RuCu3Zn4 (space group P4/mmm) was studied in r2SCAN, where its E above hull equals 34 meV atom⁻¹, its cohesive energy per atom equals 3.07 eV atom⁻¹, its DOS at E_F equals 0.36 per eV per atom, its band-structure Sommerfeld coefficient γ_band equals 6.88 mJ/(mol K²) and its mass density equals 9.05 g/cm³.
ScZr2Ru3 (space group P4/mmm, tetragonal) was studied in r2SCAN, where its E above hull equals 8 meV atom⁻¹, its cohesive energy per atom equals 6.44 eV atom⁻¹, its DOS at E_F equals 0.30 per eV per atom, its band-structure Sommerfeld coefficient γ_band equals 4.26 mJ/(mol K²) and its mass density equals 8.63 g/cm³.
Measurements on UAu2Si2 (I4/mmm) find a Sommerfeld coefficient of 180 mJ/(mol K²) (roughly, in the magnetically ordered state, from the heat capacity, on a single crystal). Within r2SCAN, UAu2Si2 (space group P4/nmm, tetragonal) is found to have an E above hull of 40 meV atom⁻¹, a cohesive energy per atom of 4.68 eV atom⁻¹, a DOS at E_F of 0.44 per eV per atom, a band-structure Sommerfeld coefficient γ_band of 5.25 mJ/(mol K²), a mass density of 12.01 g/cm³ and a SOC-corrected formation energy of -0.364 eV atom⁻¹.
Within r2SCAN, FeAm4OS6 (space group P63mc, hexagonal) is found to have an E above hull of 77 meV atom⁻¹, a cohesive energy per atom of 4.77 eV atom⁻¹, a DOS at E_F of 0.90 per eV per atom, a band-structure Sommerfeld coefficient γ_band of 25.4 mJ/(mol K²), a mass density of 8.40 g/cm³ and a SOC-corrected formation energy of -1.951 eV atom⁻¹.
Within r2SCAN, Fe4CoGe2 (space group R-3m, rhombohedral) is found to have an E above hull of 100 meV atom⁻¹, a cohesive energy per atom of 4.46 eV atom⁻¹, a DOS at E_F of 0.53 per eV per atom, a band-structure Sommerfeld coefficient γ_band of 8.75 mJ/(mol K²) and a mass density of 8.36 g/cm³.
Within r2SCAN, Ag5Au2Sn (space group Pbam, orthorhombic) is found to have an E above hull of 26 meV atom⁻¹, a cohesive energy per atom of 3.10 eV atom⁻¹, a DOS at E_F of 0.28 per eV per atom, a band-structure Sommerfeld coefficient γ_band of 5.36 mJ/(mol K²), a mass density of 12.11 g/cm³ and a SOC-corrected formation energy of -0.036 eV atom⁻¹.
multilayer Ti3C2 MXene was studied in r2SCAN, where its E above hull equals 89 meV atom⁻¹, its cohesive energy per atom equals 6.67 eV atom⁻¹, its DOS at E_F equals 0.27 per eV per atom, its band-structure Sommerfeld coefficient γ_band equals 3.20 mJ/(mol K²) and its mass density equals 4.53 g/cm³.
Within r2SCAN, HgMnIO6 (space group C2, monoclinic) is found to have an E above hull of 87 meV atom⁻¹, a cohesive energy per atom of 3.24 eV atom⁻¹, a DOS at E_F of 0.09 per eV per atom, a band-structure Sommerfeld coefficient γ_band of 1.98 mJ/(mol K²), a mass density of 6.94 g/cm³ and a SOC-corrected formation energy of -0.783 eV atom⁻¹.
Within r2SCAN, Y2Sn3Sb (space group I41/amd, tetragonal) is found to have an E above hull of 72 meV atom⁻¹, a cohesive energy per atom of 4.14 eV atom⁻¹, a DOS at E_F of 0.35 per eV per atom, a band-structure Sommerfeld coefficient γ_band of 4.92 mJ/(mol K²), a mass density of 6.80 g/cm³ and a SOC-corrected formation energy of -0.716 eV atom⁻¹.
Within r²SCAN+rVV10, ZnAu2GeTe4 (space group I-42m) is found to have an E above hull of 99 meV atom⁻¹, a cohesive energy per atom of 3.02 eV atom⁻¹, a DOS at E_F of 0.11 per eV per atom, a band-structure Sommerfeld coefficient γ_band of 2.16 mJ/(mol K²), a mass density of 7.32 g/cm³ and a SOC-corrected formation energy of -0.086 eV atom⁻¹.
Within r2SCAN, Ag2AuAl (space group P4/nmm) is found to have an E above hull of 44 meV atom⁻¹, a cohesive energy per atom of 3.36 eV atom⁻¹, a DOS at E_F of 0.25 per eV per atom, a band-structure Sommerfeld coefficient γ_band of 2.40 mJ/(mol K²), a mass density of 10.93 g/cm³ and a SOC-corrected formation energy of -0.178 eV atom⁻¹.
Within r2SCAN, Zr2AuZn3 (space group Fmmm) is found to have an E above hull of 37 meV atom⁻¹, a cohesive energy per atom of 3.62 eV atom⁻¹, a DOS at E_F of 0.54 per eV per atom, a band-structure Sommerfeld coefficient γ_band of 7.56 mJ/(mol K²), a mass density of 9.15 g/cm³ and a SOC-corrected formation energy of -0.434 eV atom⁻¹.